DFT results

Formula, Space group, Case, Theory, Remark, Result, experimental value
LaTiAsO2, "Cmcm, No. 63", T/K = 600, r2SCAN, "metallic, and in good metals electrons carry most of the heat; the lattice part leaves out scattering by electrons, so may be too high", κL along a 3.6 W/(m K); b-axis lattice thermal conductivity 3.4 W/(m K); c-axis lattice thermal conductivity 3.3 W/(m K), -
Gd3NiAlS7, "P63, No. 173", T/K = 600, r2SCAN, -, "lattice thermal conductivity (kL) 1.0 W/(m K); lattice thermal conductivity without isotope scattering 1.0 W/(m K); κ_lat (grain size 100 nm) 0.85 W/(m K); phononic thermal diffusivity 0.53 mm²/s; constant-volume volumetric heat capacity ρc_v 1.95 MJ/(m³ K); anharmonic linewidth/frequency (heat-capacity-weighted, %) 4.6", -
AgBa2TlI6, "R3, No. 146", keeping the KBa2TlI6 lattice, HSE06, -, calculated Eg 3.95 eV, -
triclinic nickel(II) metavanadate, -, -, r2SCAN+U, the magnetic order is undecided, total magnetic moment per atom 0.22 Bohr magnetons per atom, -
MoZnInF6(11-20) slab, "P312, No. 149", film 5.5 angstroms in thickness, r2SCAN, -, surface electron affinity 3.43 eV, -
Ba2TiVS6, "C2/m, No. 12", -, r2SCAN, -, barium 5p occupation number per atom 6.0; occupied Ba 5p band centre relative to the VBM -12.71 eV; titanium 3d occupation number per atom 2.7; vanadium 3d occupation number per atom 3.7; occupied V 3d band centre relative to the VBM -2.72 eV; sulfur 3p occupation number per atom 4.9, -
ScZn2Ge2, "Cmcm, No. 63", -, r2SCAN, -, "scandium 3d occupation number per atom 2.1; scandium 3d band centre (filled states only, Fermi level at zero) -2.19 eV; zinc 3d occupation number per atom 10; zinc 3d band centre (filled states only, Fermi level at zero) -8.02 eV; germanium 4s occupation number per atom 1.5; germanium 4s band centre (filled states only, Fermi level at zero) -8.49 eV", -
CaMnSb3, "Pbcm, No. 57", -, r2SCAN, -, total magnetic moment per atom 0.00 Bohr magnetons per atom, -
SnS2 (tin(IV) sulfide), "R-3m, No. 166", -, r2SCAN and r2SCAN+rVV10, -, low-frequency dielectric constant 13.1, SnS2 (P-3m1): static permittivity = 6.2 (along c)
Cu10Te4S13, "Cm, No. 8", "S monovacancy (V(S)), 4b site (0.37, 0.37, 0.52), under growth conditions most favorable to the defect", r2SCAN with HSE06 band edges, further charges may be stable, formation energy E_f of the defect with charge 0 for a Fermi level at the top of the valence band 0.95 eV, -
"amorphous aluminum-hafnium-oxygen (25 at.% Al, 12.5 at.% Hf and 62.5 at.% O)", -, Mg-on-Hf substitution (Mg(Hf)), HSE06, this method failed its lab check; a learned potential made the glass, site-to-site spread (1σ) of the (0/-1) transition level above the valence band maximum 0.32 eV; site-to-site spread (1σ) of the (-1/-2) transition level above the valence band maximum 0.25 eV; site-to-site spread (1σ) of the (0/-2) transition level above the valence band maximum 0.24 eV, -
MnPt8Zn2, C2/m, -, r2SCAN, -, plasma frequency ωp 2.76 eV; r.m.s. Fermi speed 2.55 ×10⁵ m/s; ρ0λ product 20.1 ×10⁻¹⁶ Ω m²; lowest free-carrier plasma energy 2.62 eV; maximum plasma frequency 3.00 eV; resistivity–mean free path product along the best axis 19.1 ×10⁻¹⁶ Ω m², -
"Pt(100)/MnPt(001) interface, lattice match 2", -, -, r2SCAN+rVV10, -, W_sep 6.03 J/m2; shortest interatomic distance across the interface 2.66 Å; contact potential across the interface 1.29 eV, -
ordered Mg0.5Cd0.5O, "Pna21, No. 33", -, r2SCAN, -, modulus of elasticity in shear 32 GPa; elastic modulus 88 GPa, -
Fe2Co2PtNi, "P4/mmm, No. 123", -, PBEsol+DMFT, -, highest long-lived on-site d-electron moment in the paramagnetic (PM) phase 2.504 μB; largest instantaneous d-electron local moment 2.737 μB, -
CoTi3Sn2(PO4)6, "P1, No. 1", -, r2SCAN+U, -, magnetisation μ0M 0.075 T, -